Calculated properties

Crystal & Symmetry & Case & Theory & Remark & Volume per atom [Å³/atom] & measured \\
\hline
Rb$_3$NaPa$_3$Se$_8$ & R-3m & - & r²SCAN+rVV10 & - & 33.0 & - \\
TlPdPuS3 & Cmcm & - & r²SCAN & - & 23.4 & - \\
Sr$_2$V$_{0.5}$Sn$_{0.5}$O$_4$ & I4/mmm & random alloy & r²SCAN+U & - & 14.1 & - \\
Ag2PbBr4 & C2/m & +0.75% biaxial strain in the (010) plane & GFN1-xTB (tight binding) & doubtful: it relaxed to a cell whose proportions differ from the given one's by over 8% & 30.4 & - \\
KCeCuTe4 & P4/nmm & - & r²SCAN+rVV10 & - & 29.5 & - \\
Hf$_{11}$SnN$_{16}$ & P-4 & - & r²SCANh & - & 10.9 & - \\
Cu$_3$As & P6$_3$22 & - & SG4 & - & 14.6 & Cu3As (P-3c1): volume 13.48 Å³/atom (diffraction) \\
PtAg$_6$Au & P4/mmm & - & r²SCAN & - & 16.9 & - \\